CuAl3 (R-3m); EAM (force field) (remark: doubtful: it relaxed to a cell whose proportions differ from the given one's by over 8%); average volume per atom 16 A^3/atom
Ir; PET-OMAD-S (machine-learned potential); isotropic shear modulus μ (Hill approximation) 260.1 GPa; polycrystalline Young's modulus (Hill) 637.1 GPa; elastic constant C11 675.4 GPa; elastic constant C12 240.9 GPa; elastic constant C44 293.4 GPa; highest zone-center phonon frequency of the computed cell 186.3 cm⁻¹; vs measured: shear modulus 209.86 GPa, Young's modulus 524 GPa (fcc), C11 580 GPa (single crystal, 300 K), C12 242 GPa (fcc, 298 K), C44 268.82 GPa (single crystal, 298 K)
ordered Hg₀.₅Zn₀.₅Te₀.₂₅Se₀.₇₅ (C2); hybrid DFT (HSE06); calculated Eg^dir 0.93 eV
HT-LiCoO₂, under biaxial strain of -0.75% in the (0001) plane; PET-OMAD-S (machine-learned potential) (remark: without LO-TO splitting); highest phonon wavenumber at q = 0 (without LO–TO splitting) 597 cm⁻¹; vs measured: unstrained LiCoO2 (rhombohedral layered, R-3m): highest zone-centre phonon 595 cm⁻¹ (Raman spectroscopy)